Simulation summary

DFT (r2SCAN) gives Zn7Al (space group No. 225) a volume of 14.6 Å³/atom. hybrid DFT (HSE06) predicts that TeO2 (space group Fdd2) has a volume of 16.2 Å³/atom. When TeO2 (P41212) is measured, the volume is 14.70 Å³/atom (diffraction). DFT-PBEsol predicts that Ni3ZnAl2 (space group No. 123) has a volume of 11.7 Å³/atom. DFT (r2SCAN) predicts that Pt5AgSi (space group No. 123) has a volume of 15.6 Å³/atom. DFT (r2SCAN) predicts that AlSi3C3N (space group No. 156) has a volume of 10.4 Å³/atom. vdW-DF3-opt2 gives AgAlC4N4 (space group No. 215) a volume of 23.3 Å³/atom. DFT (r2SCAN) gives Pd2Au7 (space group No. 162) a volume of 16.9 Å³/atom. DFT (r2SCAN) predicts that CsCl2 (space group No. 139) has a volume of 39.5 Å³/atom. DFT (r2SCAN) predicts that V2Pd9Au (space group No. 123) has a volume of 14.9 Å³/atom. DFT-PBEsol predicts that RhAl (space group P4/mmm) has a volume of 13.1 Å³/atom. r2SCAN+rVV10 predicts that CsBaAsSe4 (space group No. 11) has a volume of 33.6 Å³/atom. r2SCAN+rVV10 predicts that Sb2S6O21 (space group No. 2) has a volume of 13.2 Å³/atom. When it is measured, the volume is 13.51 Å³/atom (diffraction). DFT (r2SCAN) predicts that NaLi3WO5 (space group P-1) has a volume of 9.9 Å³/atom. DFT-PBEsol gives BeCdSeTe (space group I212121) a volume of 24.5 Å³/atom. optB88-vdW predicts that MgLaAl2 (space group No. 123) has a volume of 24.1 Å³/atom. PBE0 predicts that gray As (remark: it relaxed far from the starting structure) has a volume of 30.8 Å³/atom. When it is measured, the volume is 21.30 Å³/atom (4 K, diffraction). DFT-PBEsol predicts that BaNiRhP2 (space group No. 119) has a volume of 18.5 Å³/atom. DFT (r2SCAN) gives MgNb2Ni9 (space group P4/mmm) a volume of 11.9 Å³/atom. DFT-PBEsol predicts that ordered MgS0.25Te0.5Se0.25 (space group No. 6) has a volume of 28.6 Å³/atom. PET-MAD-S 1.6 (machine-learned potential) predicts that SrCuO2 (space group No. 63) (at 15 GPa) has a volume of 12.5 Å³/atom. r2SCAN+rVV10 predicts that Ge2Te3 (space group No. 162) has a volume of 29.5 Å³/atom. DFT (r2SCAN) predicts that WMo3N6 (space group P63/mcm) has a volume of 10.7 Å³/atom. DFT (r2SCAN) gives La2Ru4IrB4 (space group No. 69) a volume of 14.4 Å³/atom. GFN1-xTB (tight binding) gives InGa2Al3As6 (space group P3m1) (-1.6% uniaxial strain along [11-20]) a volume of 22.3 Å³/atom. r2SCAN+rVV10 predicts that U3Tl2Po6 (space group No. 12) has a volume of 39.5 Å³/atom. DFT (r2SCAN) predicts that VP4 (space group No. 15) has a volume of 16.6 Å³/atom. DFT (r2SCAN) gives rutile RuO2 a volume of 10.5 Å³/atom. Measurements on it find a volume of 10.46 Å³/atom (diffraction). DFT-PBEsol predicts that Zr2CoZn (space group No. 123) (remark: not the ground state; doubtful) has a volume of 16.6 Å³/atom. DFT (r2SCAN) predicts that borohydride sodalite (Na4Al3Si3O12(BH4)) has a volume of 12.8 Å³/atom. DFT (r2SCAN) gives Sc2Mg2Zr (space group I4/mmm) a volume of 23.3 Å³/atom. DFT (r2SCAN) gives TiTaSi (space group I4/mmm) a volume of 15.6 Å³/atom. r2SCANh gives CuAlSe2 (space group P42/m) a volume of 26.4 Å³/atom. In the lab, CuAlSe2 (I-42d) shows a volume of 21.54 Å³/atom (diffraction).